{"formula": "hexagonal cadmium(II) telluride", "xc": "PET-OMAD-S (machine-learned potential)", "formation energy per atom [eV atom⁻¹]": -0.38, "experiment": "CdTe (F-43m): formation enthalpy -92.5 kJ/mol (single crystal, 298 K)"}
{"formula": "orthorhombic Er7Ru2Po2", "sg": "Imm2", "xc": "r2SCAN", "formation energy per atom [eV atom⁻¹]": -0.69}
{"formula": "hexagonal ReB2", "sg": "P63/mmc", "xc": "PBE", "formation energy per atom [eV atom⁻¹]": -0.43}
{"formula": "monoclinic BiScTe3", "sg": "C2/m", "xc": "r2SCAN+rVV10", "formation energy per atom [eV atom⁻¹]": -0.81}
{"formula": "RbY2CuS4", "sg": "Cmcm", "xc": "r2SCAN", "formation energy per atom [eV atom⁻¹]": -1.92}
{"formula": "trigonal TiNbC", "sg": "P3m1", "xc": "r2SCAN+SOC", "formation energy per atom [eV atom⁻¹]": -0.67}
{"formula": "orthorhombic perovskite calcium titanium trioxide", "xc": "r2SCAN+rVV10", "formation energy per atom [eV atom⁻¹]": -3.51, "experiment": "formation enthalpy -1660.8 kJ/mol (perovskite, 298 K)"}
{"formula": "CeRhAl4Si2", "sg": "P4/mmm", "xc": "PBE", "formation energy per atom [eV atom⁻¹]": -0.61}
{"formula": "tetragonal TeBr2Cl2", "sg": "I-42m", "xc": "r2SCAN+rVV10", "formation energy per atom [eV atom⁻¹]": -0.59}
{"formula": "monoclinic CoCr2O5", "sg": "C2/c", "xc": "PBE", "formation energy per atom [eV atom⁻¹]": -1.63}
{"formula": "tetragonal Li2LaNiO4", "sg": "I-42m", "xc": "r2SCAN+U", "formation energy per atom [eV atom⁻¹]": -2.23}
{"formula": "BaLaON", "sg": "P21/c", "xc": "PBE", "formation energy per atom [eV atom⁻¹]": -1.86}
{"formula": "monoclinic CaNi2MnO6", "sg": "C2", "xc": "r2SCAN", "formation energy per atom [eV atom⁻¹]": -1.84}
{"formula": "Co3Al3Cr2O12", "sg": "R3", "xc": "r2SCAN+U", "formation energy per atom [eV atom⁻¹]": -2.29}
{"formula": "orthorhombic Ca2VO4", "sg": "Cmce", "case": "spin polarization neglected", "xc": "r2SCAN", "formation energy per atom [eV atom⁻¹]": -3.04}
{"formula": "rhombohedral LaAlH6", "sg": "R-3m", "xc": "r2SCAN+rVV10", "formation energy per atom [eV atom⁻¹]": -0.44}
{"formula": "monoclinic HfVO4", "sg": "P21", "xc": "LDA", "remark": "doubtful", "formation energy per atom [eV atom⁻¹]": -3.34}
{"formula": "rhombohedral NaNCO", "sg": "R3m", "xc": "MS2", "remark": "doubtful: it includes the strain energy of another functional's geometry", "formation energy per atom [eV atom⁻¹]": -0.91, "experiment": "formation enthalpy -405 kJ/mol (298.15 K, critically evaluated thermochemical data)"}
{"formula": "trigonal Hf2GeO6", "sg": "P321", "xc": "HSE06", "formation energy per atom [eV atom⁻¹]": -2.96}
{"formula": "orthorhombic WOsIr", "sg": "Pnma", "xc": "r2SCAN", "formation energy per atom [eV atom⁻¹]": -0.18}
{"formula": "Mn2OsPdSb2", "sg": "P-4m2", "xc": "PBE", "formation energy per atom [eV atom⁻¹]": 0.02}
{"formula": "Li6MgZrO6", "sg": "R3", "xc": "r2SCAN", "formation energy per atom [eV atom⁻¹]": -2.50}
{"formula": "rhombohedral Gd2UO5", "sg": "R-3m", "xc": "r2SCAN", "formation energy per atom [eV atom⁻¹]": -3.67}
{"formula": "Ti2TcO6", "sg": "Imm2", "xc": "r2SCAN+U", "formation energy per atom [eV atom⁻¹]": -2.73}
{"formula": "cubic V3NbN4", "sg": "Pm-3m", "xc": "PBEsol", "formation energy per atom [eV atom⁻¹]": -1.12}
{"formula": "AlSb3O3F6", "sg": "R-3", "xc": "r2SCAN", "formation energy per atom [eV atom⁻¹]": -2.44}
{"formula": "rhombohedral NaLaTi2O6 (sodium lanthanum titanate)", "sg": "R32", "xc": "r2SCAN", "formation energy per atom [eV atom⁻¹]": -3.31}
{"formula": "hexagonal CaBeF4 (calcium tetrafluoroberyllate)", "sg": "P6222", "xc": "PBE", "formation energy per atom [eV atom⁻¹]": -3.59}
{"formula": "NaPb3Bi", "sg": "I4mm", "xc": "r2SCAN", "formation energy per atom [eV atom⁻¹]": -0.08}
{"formula": "wurtzite indium monoantimonide", "xc": "LDA", "formation energy per atom [eV atom⁻¹]": -0.10, "experiment": "InSb (zincblende, F-43m): formation enthalpy -30.5 kJ/mol (300 K)"}
{"formula": "tetragonal BaSiN2", "sg": "P41212", "xc": "r2SCAN", "formation energy per atom [eV atom⁻¹]": -1.26}
{"formula": "cubic LaCl3 (lanthanum trichloride)", "sg": "Fm-3m", "xc": "PBE", "formation energy per atom [eV atom⁻¹]": -2.09, "experiment": "LaCl3 (P63/m): formation enthalpy -1071.1 kJ/mol, or -2.7753 eV/atom (298.15 K)"}